First-principles data

Within DFT-r2SCAN, LiSr2Al(CN2)4 in No. 15 is found to have an energy offset between the first and second valence bands of 0.00 eV.
P substituting for O (4-fold site) in SrSnO3 in Imma (16.7% P) was studied in revTPSS, where its theoretical gap between the highest occupied and lowest unoccupied levels equals 0.000 eV.
NiRh3Pt4 in No. 139 was studied in DFT-r2SCAN, where its optical dielectric constant (real part, 633 nm) equals -24 and its ε_2 at 633 nm equals 28.
Co20Al3B6 in Fm-3m (double counting: fixed, bands: r2scan, kelvin: 600) was studied in r2SCAN+DMFT at 600 K with a fixed double counting, where its proportion of states on the magnetic ions at the poorer edge of the DMFT band gap, defined as 0 if the gap is absent or set by a broad band equals 0.00 %.
Mg2Rh3In2 in No. 166 was studied in DFT-r2SCAN, where its bare plasma frequency ω_pl equals 4.88 eV, its RMS Fermi velocity equals 6.37 ×10⁵ m/s, its ρλ equals 14.3 ×10⁻¹⁶ Ω m², its smallest principal plasma frequency equals 4.55 eV, its maximum plasma energy ħω_p equals 5.03 eV and its resistivity–mean free path product along the best axis equals 13.2 ×10⁻¹⁶ Ω m².
Within HSE06 + SOC, Ba2Sr2As2O in No. 139 is found to have a thermopower S (undoped, a direction, 600 K) of -134 μV K⁻¹, a thermopower S (undoped, a direction, 900 K) of -167 μV K⁻¹, an intrinsic Seebeck coefficient along the c axis at 600 K of -389 μV K⁻¹ and an intrinsic Seebeck coefficient along the c axis at 900 K of -334 μV K⁻¹.
Within DFT-r2SCAN, PdSiF6 in R-3 is found to have a magnetic moment at the Pd site of 1.49 μB and a magnetic moment at the F site of 0.06 μB.
iron-cobalt-titanium-boron glass (46 at.% Fe, 13 at.% Co, 10 at.% Ti and 31 at.% B) was studied in DFT-r2SCAN (remark: a learned potential made the glass), where its dens. equals 6.86 g/cm³.
Sr2Ag2Sn in No. 15 (compare: mixture) was studied in DFT-PBEsol, where its GGA-PBEsol atomic volume equals 26.83 Å³ per atom and its E_f (PBEsol) equals -0.465 eV atom⁻¹.
NiCo2Te6 in No. 162 was studied in r2SCAN+rVV10, where its bulk modulus equals 52 GPa.
Mg3BN3 (magnesium boron nitride) in No. 123 was studied in DFT-r2SCAN, where its net magnetic moment μ equals 0.0 μB per atom.
Within r2SCAN + SOC, holes in Li3Ag2Ge3 in Pn-3m (remark: The undoped crystal's own electrons and holes change the coefficient by 10 μV/K or more up to 10²¹ per cm³ at 300 K, up to 10²¹ at 600 K and up to 10²¹ at 900 K, and the second set's often at heavier doping and lower temperature too. Those values, of which some even have their sign reversed, hang on the overlap, and on giving electrons and holes the same relaxation time. r2SCAN can close a real gap. HSE06 gives these bands no gap) is found to have a thermoelectric power at 300 K and a carrier density of 1e+18 cm⁻³ of -22 μV K⁻¹, a thermoelectric power at 300 K and a carrier density of 1e+19 cm⁻³ of -22 μV K⁻¹, a thermoelectric power at 300 K and a carrier density of 1e+20 cm⁻³ of -21 μV K⁻¹ and a thermoelectric power at 300 K and a carrier density of 1e+21 cm⁻³ of 11 μV K⁻¹.
D03 LaMg3(100)/fcc Cu(100), coincidence cell 2 was studied in r2SCAN+rVV10, where its ideal work of separation (W_sep) equals 2.20 J m⁻², its minimum atom–atom distance between film and substrate equals 2.61 Å and its contact potential V_c equals -1.47 eV.
Within r2SCAN+rVV10, cubic ZnGa2O4(110)/half-Heusler NbFeSb(110) is found to have an ideal work of separation (W_sep) of 2.29 J m⁻², a minimum atom–atom distance between film and substrate of 1.91 Å and a dipole-induced potential shift at the interface of 0.78 eV.
C13H19Cl2NO in No. 2 was studied in r2SCAN+rVV10, where its electron effective mass equals 12.00 mₑ.
Na3SrB5O10 in No. 2 was studied in DFT-r2SCAN, where its average volume per atom equals 12 Å³ per atom. When it is measured, the volume is 11.83 Å³/atom (293 K, diffraction).
The 119Sn Mössbauer spectrum of Ca2PdSn2 in No. 127 was studied in DFT-r2SCAN, where its tin isomer shift referenced to SnO2 or CaSnO3 equals 1.89 mm/s, its quadrupolar splitting for Sn equals 1.62 mm/s, its zz component of the Sn electric-field-gradient tensor in its principal axis system equals -18.7 ×10²¹ V/m² and its EFG asymmetry (Sn) equals 0.54.
Within DFT-r2SCAN, ScHfPt4In2 in P-6m2 is found to have a first-neighbor distance r(Pt–In) of 2.67 Å, a minimum Pt–Pt interatomic distance of 2.69 Å, a first-neighbor distance r(Hf–Pt) of 2.91 Å and a first-neighbor distance r(Sc–Pt) of 2.93 Å.
ScZrNi2Al4 in No. 38 was studied in DFT-r2SCAN, where its bare plasma frequency ω_pl equals 3.27 eV, its RMS Fermi velocity equals 5.02 ×10⁵ m/s, its ρλ equals 25.4 ×10⁻¹⁶ Ω m², its smallest principal plasma frequency equals 1.59 eV, its maximum plasma energy ħω_p equals 3.88 eV and its resistivity–mean free path product along the best axis equals 17.9 ×10⁻¹⁶ Ω m².
ZnSe (zinc selenide) in No. 225 was studied in HSE06+D3, where its formation energy from the elements equals -0.6 eV atom⁻¹. As measured, ZnSe (F-43m) has a formation enthalpy of -164 kJ/mol, or -0.8499 eV/atom (experimental value from handbooks).
Within r2SCAN+rVV10, AuGe5Te4 in No. 8 is found to have a Fermi-level DOS projected onto Au 5d orbitals (per eV per Au atom) of 0.075, a Fermi-level DOS projected onto Ge 4s orbitals (per eV per Ge atom) of 0.033, a Fermi-level DOS projected onto Ge 4p orbitals (per eV per Ge atom) of 0.28, a Fermi-level DOS projected onto Te 5s orbitals (per eV per Te atom) of 0.012 and a Fermi-level DOS projected onto Te 5p orbitals (per eV per Te atom) of 0.10.
ordered Ba2SeI0.5Br0.5 in No. 10 was studied in r2SCAN+rVV10, where its unscreened free-electron (Drude) plasma energy equals 3.41 eV, its lowest principal unscreened plasma frequency equals 3.31 eV, its first (lowest) plasmon energy equals 1.87 eV, its transparency window width above the plasmon energy equals 1.99 eV, its fraction of incident sunlight absorbed by an opaque specimen equals 55 % and its daylight transmission at 10 nm thickness equals 93 %.
Within DFT-r2SCAN, ZnMo2O7 in No. 4 (remark: signs depend on the cell's orientation) is found to have a r22^ion of -9.78 pm/V, a r52^ion of 2.57 pm/V, a r12^ion of -2.17 pm/V, a r61^ion of -1.41 pm/V, a r32^ion of -1.25 pm/V and a r43^ion of -1.18 pm/V.
Within DFT-r2SCAN, the 189Os Mössbauer spectrum of RbRuOsO6 in No. 74 is found to have a δ(Os) relative to the ¹⁸⁹Ir source of -1.09 mm/s.
Within DFT-r2SCAN, Ca3Pd7P2 in No. 65 is found to have an optical dielectric constant (real part, 633 nm) of -2.9 and an ε_2 at 633 nm of 17.
Within DFT-r2SCAN, Ca2Pd3ZnSi4 in P-4m2 is found to have a lightness (L*) of 81, a CIELAB a* (+ red, − green) of 0.00, a yellowness (b*) of 13 and a chroma C* of 13.
A (010)-oriented surface of Mg6InGa5 in No. 12 (12.9 Å slab) was studied in DFT-r2SCAN, where its mean NN distance equals 2.916 Å, its film thickness t from the outermost nuclear positions equals 11.19 Å and its separation of the closest pair of atoms equals 2.876 Å.
PaRu2Au in No. 123 was studied in DFT-r2SCAN, where its net magnetic moment μ equals 0.1 μB per atom.
Sn2Te3 in No. 166 was studied in r2SCAN+rVV10, where its bulk modulus equals 34 GPa.
weberite-type Ho3TaO7 was studied in DFT-r2SCAN, where its vibrational frequency with the highest IR intensity equals 292 cm^-1, its IR intensity of the most intense mode equals 1719 km/mol, its total infrared intensity equals 11407 km/mol and its maximum polar LO phonon wavenumber equals 899 cm^-1.
CaCoNiGe2 in No. 119 was studied in DFT-PBEsol, where its density of states N(E) averaged over approximately E_F ± 0.2 eV equals 0.651 states/eV per atom, its spin polarization near E_F equals 2.56 %, its largest on-site spin moment equals 0.552 μB, its E_MCA (positive: easy axis, negative: easy plane) equals 0.001 meV/atom, its magnetocrystalline anisotropy energy density (positive for an easy axis) equals 0.008 MJ/m³ and its μ_orb of the most magnetic element equals 0.042 μB.
La3EuZr4O14 in No. 166 was studied in DFT-r2SCAN, where its net magnetic moment μ equals 0.3 μB per atom.